First-principles data

Task: estimate the r2SCAN result for LaPt₃In₃ [P6₃/m].
Answer: λ_dip (reflectance) 420 nm and R at the reflectance dip 43 %

Task: estimate the r2SCAN+rVV10 result for CrP2Se6 [R3] (at 300 K).
Answer: percentage ratio of third-order to harmonic forces under classical thermal sampling 19, 4ph percentage of the scattering rate of heat-carrying modes 6 and coherences' conductivity κ_C as a percentage of total lattice thermal conductivity 2

Q: What does HSE06+D3(BJ) give for PoCl [C2/m]?
A: The lowest optical phonon frequency at Γ (imaginary shown as negative) is 33.67 cm-1.

Q: What does PBEsol give for GaAl3N3As [Cm] (at 8 GPa)?
A: The lowest optical phonon frequency at Γ (imaginary shown as negative) is 91.87 cm-1.

Task: estimate the r2SCAN+rVV10 shifted to the HSE06 gap result for BaBiTe₂F [P4/nmm].
Answer: ordinary index n_o at 589 nm (E ⊥ c) 1.68 and c-axis refractive index at 589 nm 3.09

Q: What does r2SCAN give for ordered In₀.₁₂₅Ga₀.₇₅Al₀.₁₂₅ [P4/mmm]?
A: The V_zz(In) is 8.48 ×10²¹ V/m², the η of the EFG at In is 0.00, the In quadrupolar coupling magnitude is 158 MHz, the highest zero-field quadrupole resonance frequency of the In nuclei is 26.4 MHz, the V_zz(Al) is 0.35 ×10²¹ V/m² and the η of the EFG at Al is 0.00.

Q: What does r2SCAN+rVV10 give for Cs₂AgBiBr₆ (cesium silver bismuth bromide) [Fm-3m]?
A: The calculated minimum direct band gap is 2.68 eV and the calculated E_g (with SOC) is 1.32 eV.
Experiment gives it a band gap of 2.19 eV (double perovskite). Experiment gives Cs2AgBiBr6 (Fm-3m) a smallest direct gap of 2.5 eV (film, optical absorption).

Task: estimate the r2SCAN result for Nb₄Co₂C [Fd-3m].
Answer: avg. on-site spring constant k of Nb 216 N/m, avg. on-site spring constant k of Co 111 N/m and avg. on-site spring constant k of C 260 N/m

Task: estimate the PBEsol result for Mn5B2 [C2/c].
Answer: cell length a 11.22 angstrom, lattice constant b 4.372 angstrom, cell parameter along the c axis 5.226 angstrom, ρ_calc 7.737 g/cm3, mean nearest-neighbour (NN) spacing 2.038 angstrom and β angle of the conventional unit cell 97.17 degrees

Task: estimate the r2SCAN+D3 result for amorphous Si19Sb6Te51.8Se23.2 (remark: a learned potential made the glass).
Answer: formation energy -0.093 eV atom⁻¹

Task: estimate the r2SCAN result for Cu6FeTiSe8 [P-42m].
Answer: N_3d(E_F) of Cu in states/(eV·Cu atom) 0.37, N_3d(E_F) of Fe in states/(eV·Fe atom) 0.26, N_3d(E_F) of Ti in states/(eV·Ti atom) 0.24 and N_4p(E_F) of Se in states/(eV·Se atom) 0.50

Task: estimate the r2SCAN+rVV10 result for the (10-10) surface plane of AgC₂N₃ (silver dicyanamide) [P3₁21] (top layer N, then C, half a layer of C₂N₂, N, Ag and N, from the bulk band edges).
Answer: surface ionization potential (IP) 6.76 eV

Q: What does r2SCAN+rVV10 give for a-S₇₆Si₂₄ (remark: a learned potential made the glass; this method failed its lab check; its conductivities tend to be low)?
A: The κ_AF(100 K) is 0.150 W m-1 K-1, the κ_AF(150 K) is 0.171 W m-1 K-1, the κ_AF(200 K) is 0.185 W m-1 K-1, the κ_AF(250 K) is 0.194 W m-1 K-1, the κ_AF(400 K) is 0.207 W m-1 K-1 and the κ_AF(500 K) is 0.211 W m-1 K-1.

Task: estimate the SevenNet-0 (machine-learned potential) result for LaCu4In [F-43m].
Answer: lowest optical phonon frequency at Γ (imaginary shown as negative) 88.08 cm-1

Q: What does r2SCAN+rVV10 give for Cs₃Ce₂BiSe₆ [C2/m]?
A: The electron DOS mass m_de is 13 m_0, the conduction band effective density of states N_c at room temperature is 1.1e+21 cm^-3, the energy separation to the next conduction band of the same spin is 0.00 eV, the E_CBM(opposite spin) − E_CBM is 0.28 eV, the hole density-of-states effective mass is 15 m_0 and the effective density of states for holes at room temperature is 1.5e+21 cm^-3.

Task: estimate the r2SCAN result for Li₄(OH)₃Cl [P2₁/m].
Answer: maximum polar LO phonon wavenumber 3799 cm-1